First-principles data

Compound; Symmetry; System; observed; Functional; Remark; Result
Au3Cu; Pm-3m; -; -; r²SCAN; -; "density of states within about 0.2 eV of the Fermi level 0.319 states/eV per atom; mean Fermi velocity 8.980 10⁵ m/s; Drude plasma energy (mean over directions) 7.464 eV; resistivity times mean free path, ρλ (mean over directions) 10.29 10⁻¹⁶ Ω m²"
Sb4Se3SI4; Pm; -1% uniaxial deformation along [100]; -; PBE+D3(BJ); -; calculated band gap 1.29 eV
Ni6AlSi2; P-62m; -; -; GGA-PBE; -; "density 7.12 g/cm³; cohesive energy 5.05 eV/atom; states at Fermi level 0.54 per eV per atom"
VWSi; F-43m; -; -; GGA-PBEsol; -; lowest optical phonon at the zone centre (negative if imaginary) 216.7 cm⁻¹
Cu3Au-type Pt3Sn; -; -; volume = 16.00 Å³/atom (diffraction); r²SCAN; -; volume 16.3 Å³ per atom
Fe3GeN4; Pmn21; -; -; r²SCAN; -; energy of formation -0.11 eV per atom
Li5NpO6; P3112; -; -; r²SCAN; -; energy of formation -2.46 eV per atom
GaAl2N3; P-3m1; -; GaAl2N3 (alloy, P63mc): band gap = 4.87 eV (film, optical transmittance and reflectance); PBE0@PBE; -; calculated smallest direct gap 6.175 eV
Pt3Au2Ga6Al4; Immm; -; -; r²SCAN; -; "density 9.37 g/cm³; energy above competing phases 7 meV/atom; cohesive energy 4.29 eV/atom; states at Fermi level 0.35 per eV per atom"
orthorhombic BaBr2; -; (001) face, slab thickness = 4.9 Å; -; GGA-PBEsol; -; surface ionization energy 7.38 eV
Hf7Ge3O20; Pban; -; -; r²SCAN; -; volume 10.7 Å³ per atom
YMg3Au4; Im-3m; wavelength: 633, thickness: 10; -; GGA-PBE; -; "chroma C* 13; share of sunlight that a flat surface absorbs 20 %; transmittance of daylight through a film 10 nm thick 46 %; width of the hyperbolic range of photon energy 0.00 eV; contrast of the reflectance between polarisations at 633 nm 0 points"
Na3TmTl4; Im-3m; -; -; PBEsol, Reuss's bound at 300 K; -; Reuss bulk modulus at 300 K by PBEsol 30.9 GPa
ZrTiC; R3m; -; -; r²SCAN; -; "resistivity from phonons at 300 K (in the basal plane) 24.12 μΩ cm; resistivity from phonons at 300 K (along c) 48.74 μΩ cm; electron-phonon coupling constant λ 0.391; electrons' mean free path at 300 K 5.349 nm"
antifluorite Li2Te; Fm-3m; -; volume = 22.93 Å³/atom (diffraction); GGA-PBEsol; -; volume 22.6 Å³ per atom
corundum-type Mg4Ta2O9; -; -; -; r²SCAN; -; "density 6.20 g/cm³; energy above competing phases -24 meV/atom; cohesive energy 6.32 eV/atom"
fcc Ca; Fm-3m; -; -; r²SCAN+rVV10; doubtful: the average over energy may be far from the value at the Fermi level itself, and can even change the other way; density of states within about 0.4 eV of the Fermi level 1.030 states/eV per atom
AgBiCu2Te4; I-42m; -; -; r²SCAN; -; "density 6.53 g/cm³; energy above competing phases 66 meV/atom; cohesive energy 2.83 eV/atom; states at Fermi level 0.52 per eV per atom"
MgBeSe2; P3m1; -; -; GLLB-SC; -; hole mass (harmonic mean over directions) 0.624 m_e
Ge:Ga ([Ga] = 10^20.58 cm⁻³) grown at 900 °C; -; -; -; HSE (25% exact exchange in Si, 33% in Ge) defect energies with mass action; -; "log10 of the holes per cm³ 20.58; log10 of the solubility per cm³ 20.72"
Cs3Au3SbAs; R3m; -; -; r²SCAN; -; "density 6.86 g/cm³; cohesive energy 2.81 eV/atom"
NaNbN2; R-3m; -; -; r²SCAN; -; volume 11.9 Å³ per atom
Hf3S2Se2Te2; C2/m; sheet, 1 layer; -; r²SCAN+D3(BJ); -; cleavage energy 0.32 J/m²
L12 ZrAl3; -; -; ZrAl3 (I4/mmm): volume = 17.34 Å³/atom (diffraction); revTPSS; -; volume 16.9 Å³ per atom